Cd4SSe3 (R3m), -1% biaxial strain in the (0001) plane
functional: hybrid DFT (HSE06)
length of lattice vector a: 4.254 angstrom
cell length c: 42.51 angstrom
mass per unit volume: 5.374 g/cm³
average nearest-neighbour interatomic distance: 2.606 angstrom
min. Se–1NN distance: 2.636 angstrom
distance from selenium to the furthest atom in its first coordination sphere: 2.658 angstrom

Ru3AlCo3 (R3m), under uniaxial strain of -2.4% in the [0001] direction
functional: DFT (PBEsol)
remark: not the ground state
length of lattice vector a: 2.647 angstrom
cell length c: 41.92 angstrom
mass per unit volume: 9.928 g/cm³
average nearest-neighbour interatomic distance: 2.485 angstrom
min. Al–1NN distance: 2.571 angstrom
distance from aluminum to the furthest atom in its first coordination sphere: 2.647 angstrom

rhodium triarsenide (RhAs3) (Im-3)
functional: rVV10
length of lattice vector a: 8.668 angstrom
experimental value: a = 8.443 Å (skutterudite, 298 K)

In7GaTe2Se6 (Pm), Br substituting for Se (site 6 of 6), 1 in 12
functional: r2SCAN+D3(BJ)
length of lattice vector a: 7.065 angstrom
unit-cell parameter b: 4.125 angstrom
cell length c: 16.95 angstrom
avg. dopant–NN distance (3 neighbors): 2.783 angstrom
volume change per atom: 1.439 %

Ag2PdO2 (Immm)
functional: SCAN
length of lattice vector a: 3.001 angstrom
unit-cell parameter b: 4.546 angstrom
cell length c: 9.934 angstrom
experimental value: a = 3.008 Å (X-ray powder diffraction, on the paper's own axes)

AuAg2 (P-62m)
functional: DFT (r2SCAN)
length of lattice vector a: 8.035 angstrom
cell length c: 2.831 angstrom

LaRu4P12 (Im-3)
functional: rVV10
length of lattice vector a: 8.195 angstrom
experimental value: a = 8.056 Å (filled skutterudite)

Ni7Cu2 (P-31m), at 8 GPa
functional: DFT (PBEsol)
length of lattice vector a: 4.214 angstrom
cell length c: 5.973 angstrom
mass per unit volume: 9.726 g/cm³
average nearest-neighbour interatomic distance: 2.419 angstrom
min. Ni–1NN distance: 2.412 angstrom
distance from nickel to the furthest atom in its first coordination sphere: 2.449 angstrom

RhNi4 (I4/mmm), under biaxial strain of -1% in the (001) plane
functional: DFT (PBEsol)
length of lattice vector a: 2.508 angstrom
cell length c: 17.57 angstrom
mass per unit volume: 10.15 g/cm³
average nearest-neighbour interatomic distance: 2.459 angstrom
min. Ni–1NN distance: 2.440 angstrom
distance from nickel to the furthest atom in its first coordination sphere: 2.568 angstrom

MgH4O2At2 (C2/m), N substituting for O, 1 in 8
functional: DFT (r2SCAN)
length of lattice vector a: 8.655 angstrom
unit-cell parameter b: 9.414 angstrom
cell length c: 4.348 angstrom
avg. dopant–NN distance (2 neighbors): 1.025 angstrom
volume change per atom: 0.530 %

zinc-blende Si0.5Ge0.5
functional: DFT (r2SCAN)
length of lattice vector a: 5.544 angstrom
mass per unit volume: 3.927 g/cm³
average nearest-neighbour interatomic distance: 2.400 angstrom
min. Ge–1NN distance: 2.400 angstrom
distance from germanium to the furthest atom in its first coordination sphere: 2.400 angstrom

Sc4Ga3Ge (Pmm2), point defect Sn_Ga (site 1 of 3), substituted fraction x = 1/12
functional: DFT (r2SCAN)
length of lattice vector a: 3.841 angstrom
unit-cell parameter b: 4.076 angstrom
cell length c: 10.18 angstrom
avg. dopant–NN distance (9 neighbors): 2.908 angstrom
volume change per atom: 1.236 %

A15 Cr3Ga
functional: r2SCAN+rVV10
length of lattice vector a: 4.833 angstrom
experimental value: a = 4.652 Å

TaTiSi4 (P2/c), under biaxial strain of +1.5% in the (100) plane
functional: DFT (r2SCAN)
length of lattice vector a: 4.784 angstrom
unit-cell parameter b: 8.417 angstrom
cell length c: 4.991 angstrom
mass per unit volume: 6.502 g/cm³
average nearest-neighbour interatomic distance: 2.548 angstrom
min. Ta–1NN distance: 2.595 angstrom

Ba2Cu3O4Cl2 (I4/mmm)
functional: HSE06+D3
length of lattice vector a: 5.495 angstrom
cell length c: 13.351 angstrom
experimental value: a = 5.517, c = 13.808 Å (diffraction)

BaSrIn2Al2 (P4mm)
functional: DFT (r2SCAN)
length of lattice vector a: 4.744 angstrom
cell length c: 8.034 angstrom
mass per unit volume: 4.670 g/cm³
average nearest-neighbour interatomic distance: 3.086 angstrom
mean separation ⟨d⟩ between indium and its 4 closest neighbors: 2.901 angstrom

YMn2C2 (I4/mmm), spins ferromagnetic
functional: DFT (PBEsol)
length of lattice vector a: 3.464 angstrom
cell length c: 9.528 angstrom
mass per unit volume: 6.473 g/cm³
average nearest-neighbour interatomic distance: 2.121 angstrom

La2Mn2Al2C (C2/m), FM spin arrangement
functional: DFT (PBEsol)
length of lattice vector a: 11.25 angstrom
unit-cell parameter b: 4.154 angstrom
cell length c: 7.469 angstrom
mass per unit volume: 5.706 g/cm³
average nearest-neighbour interatomic distance: 2.268 angstrom
angle β between the conventional lattice vectors a and c: 130.9 deg

Ba2PbB6O12 (R-3), point defect La_Ba, substituted fraction x = 1/4
functional: DFT (r2SCAN)
length of lattice vector a: 7.153 angstrom
cell length c: 19.79 angstrom
avg. dopant–NN distance (6 neighbors): 2.463 angstrom
volume change per atom: 3.746 %

YMnRuC2 (I-4m2)
functional: DFT (PBEsol)
length of lattice vector a: 3.624 angstrom
cell length c: 9.471 angstrom

Sr2YCu3O6 (P4/mmm)
functional: DFT (r2SCAN)
length of lattice vector a: 3.780 angstrom
cell length c: 11.51 angstrom
mass per unit volume: 5.561 g/cm³
average nearest-neighbour interatomic distance: 2.050 angstrom
shortest interatomic contact: 1.795 angstrom

SnPt3SSe7 (P3m1)
functional: r2SCAN+D3(BJ)
length of lattice vector a: 3.730 angstrom
cell length c: 21.93 angstrom

CsUO3Cl (P21/m)
functional: DFT (r2SCAN)
length of lattice vector a: 7.835 angstrom
unit-cell parameter b: 4.139 angstrom
cell length c: 8.890 angstrom
mass per unit volume: 5.433 g/cm³
average nearest-neighbour interatomic distance: 2.277 angstrom
angle β between the conventional lattice vectors a and c: 105.5 deg
experimental value: a = 7.777, b = 4.125, c = 8.77 Å (single crystal, 296 K, single-crystal X-ray diffraction, on the paper's own axes)

MgHf4InC2 (P-6m2)
functional: DFT (r2SCAN)
length of lattice vector a: 3.296 angstrom
cell length c: 15.23 angstrom
mass per unit volume: 10.16 g/cm³
average nearest-neighbour interatomic distance: 2.498 angstrom

Al2TaNbO8 (Cm)
functional: DFT (r2SCAN)
length of lattice vector a: 12.13 angstrom
unit-cell parameter b: 3.772 angstrom
cell length c: 6.468 angstrom

B19 TiPt (Pmma)
functional: r2SCAN0
length of lattice vector a: 4.573 angstrom
unit-cell parameter b: 2.750 angstrom
cell length c: 4.846 angstrom
experimental value: a = 4.55 Å (powder, X-ray diffraction, on the paper's own axes)

YCd4O(BO3)3 (Cm)
functional: PBE0
length of lattice vector a: 7.925 angstrom
unit-cell parameter b: 15.761 angstrom
cell length c: 3.493 angstrom
β: 100.15 deg

Zr3N2 (Immm)
functional: DFT (r2SCAN)
length of lattice vector a: 3.283 angstrom
unit-cell parameter b: 4.511 angstrom
cell length c: 9.900 angstrom
mass per unit volume: 6.834 g/cm³
average nearest-neighbour interatomic distance: 2.263 angstrom
shortest interatomic contact: 2.253 angstrom

Pt3Cu2Al (Cmmm)
functional: DFT (PBEsol)
length of lattice vector a: 3.961 angstrom
unit-cell parameter b: 11.89 angstrom
cell length c: 6.872 angstrom
mass per unit volume: 15.17 g/cm³
average nearest-neighbour interatomic distance: 2.591 angstrom

sodium metaborate (NaBO2) (R-3c)
functional: hybrid DFT (HSE06)
length of lattice vector a: 11.879 angstrom
cell length c: 6.505 angstrom
experimental value: a = 11.93, c = 6.46 Å

Sr10N4SeS3 (P1), under biaxial strain of -2% in the (010) plane
functional: hybrid DFT (HSE06)
length of lattice vector a: 7.274 angstrom
unit-cell parameter b: 7.462 angstrom
cell length c: 9.275 angstrom
mass per unit volume: 4.143 g/cm³
average nearest-neighbour interatomic distance: 2.622 angstrom
min. S–1NN distance: 2.929 angstrom

Sc2PdAu (Fm-3m)
functional: DFT (r2SCAN)
length of lattice vector a: 6.681 angstrom
mass per unit volume: 8.759 g/cm³
average nearest-neighbour interatomic distance: 2.893 angstrom